DFT results

[r²SCAN] Sc4GeAs2P in P2/m: states at the Fermi level per eV per atom of its element (Sc 3d) = 0.24, states at the Fermi level per eV per atom of its element (Ge 4s) = 0.003, states at the Fermi level per eV per atom of its element (Ge 4p) = 0.66, states at the Fermi level per eV per atom of its element (As 4s) = 0.003, states at the Fermi level per eV per atom of its element (As 4p) = 0.17, states at the Fermi level per eV per atom of its element (P 3p) = 0.11
[r²SCAN] AuBRh3 in R-3m: volume = 14 Å³ per atom
[HSE] La2MoO6 in I41/acd, Ge substituting for Mo, 1 in 4: calculated widest gap near the Fermi level = 2.628 eV, calculated gap between filled and empty levels = 1.263 eV, net spin moment of the cell = 2 μB, largest spin moment on one atom = 0.439 μB [expt.: La2MoO6 (I41/acd): optical gap = 3.65 eV (at an unstated temperature, by reflection spectroscopy, on a powder)]
[r2SCAN+rVV10] C3H6LiO7P in P-1: rms displacement at 298 K (Li, a) = 0.139 Å, rms displacement at 298 K (Li, b) = 0.123 Å, rms displacement at 298 K (Li, c) = 0.161 Å, rms displacement at 298 K (H, a) = 0.196 Å, rms displacement at 298 K (H, b) = 0.184 Å, rms displacement at 298 K (H, c) = 0.210 Å
[r²SCAN] Al12Mg16Y in R3m: energy of formation = -0.1 eV per atom
[r²SCAN] Ba6O17Ti4Y2 (10-10) in P6_3/mmc, terminated by 2 O (out of Ba4Ti4O6), with 2 O, Ba4Ti4O4 (out of Ba4Ti4O6) and 8 O beneath, from the bulk band edges: surface ionization energy = 5.8 eV
[r²SCAN] Ag8AlMg2 in Immm: colour CIELAB (L*) = 93, colour CIELAB (a*) = -2, colour CIELAB (b*) = 13, colour CIELAB (C*) = 14
[r²SCAN] Hf2NbMn8Al in P3m1: elastic constant (C11) = 196 GPa, elastic constant (C12) = 24.4 GPa, elastic constant (C13) = 31.6 GPa, elastic constant (C33) = 219 GPa, elastic constant (C44) = 71.8 GPa, elastic constant (C14) = -4.4 GPa
[r²SCAN] theta-aluminum oxide, gallium–vacancy complex (Ga_{Al}–V_{O}): metastable transition level above valence band (+1/0) = 1.68 eV
[r2SCAN+U] Ba3CoO4 in C2/c (remark: has imaginary modes; without LO-TO splitting): top optical phonon = 610 cm⁻¹
[r²SCAN] Fe4Si4Ti3 in Immm (remark: With all its spins parallel, the crystal lies 8.9 meV per spin above this order in r2SCAN, which is far less than in the model. So its spins don't follow the model, and none of these values can be relied on): mean spins with what they induce (Fe) = 1.82 μB
[GGA-PBEsol] Al5Ir2Nb in I4/mmm: bulk modulus = 166 GPa
[HSE] C7H8CuN4S2 in P-1: sizes of the largest moments within atomic spheres (Cu) = 0.59 μB
[r2SCAN with HSE06 band edges] sinoite (disilicon dinitride oxide), arsenic substituting for oxygen (As_{O}): zero phonon line (electron capture at charge 0) = 3.37 eV, relaxation energy (electron capture at charge 0) = 0.92 eV, mean phonon energy (electron capture at charge 0) = 71 meV, classical barrier to nonradiative capture (electron capture at charge 0) = 1.62 eV, emission peak if radiative (electron capture at charge 0) = 2.44 eV, emission width at 300 K (electron capture at charge 0) = 0.64 eV
[r2SCAN+DMFT at 600 K with a fixed double counting] L12 Co3V, double counting: fixed, bands: r2scan, kelvin: 600: magnetic ions' share of the states at the poorer edge of the gap by DMFT, taken as 0 if there is no gap or a wide band sets it = 0.00 %
[r²SCAN] Ca2Au3ZnSn4 in P-4m2: permittivity at 633 nm (ε1) = 2.7, permittivity at 633 nm (ε2) = 20
[r²SCAN] Ga2Pd6Sb in P-62m: states at the Fermi level = 0.34 per eV per atom
[r2SCAN+rVV10, against HSE06's band edges] As4CdMgSn2 in I-4, chromium substituting for tin (Cr_{Sn}): defect's acceptor level, above the valence-band top = 0.72 eV, defect's deepest level, from the nearer band edge = 0.12 eV
[GGA-PBEsol] AlMg2Pd in P6_3/mmc: lowest optical phonon at the zone centre (negative if imaginary) = 86.93 cm⁻¹
[r2SCAN+rVV10] CdHgTe2 in I-42d, calculated at 300 K: lattice thermal conductivity (a) = 0.65 W/(m K), lattice thermal conductivity (b) = 0.65 W/(m K), lattice thermal conductivity (c) = 0.69 W/(m K)
[r²SCAN] Ag2YZn4 in I4/mmm: bulk modulus = 94 GPa
[r²SCAN] AlIn2N3 (1 0 0) in Cmc2_1: surface ionization energy = 5.3 eV
[GGA-PBEsol] Cd2HgMgS4 in Pm, uniaxial strain ε = +1.2% along [001]: energy relative to the unstrained cell = 0.518 meV/atom, uniaxial stress, positive in tension = 0.576 GPa
[r2SCAN+U] HgNi3O4 in P-3m1: density = 8.43 g/cm³, energy above competing phases = 24 meV/atom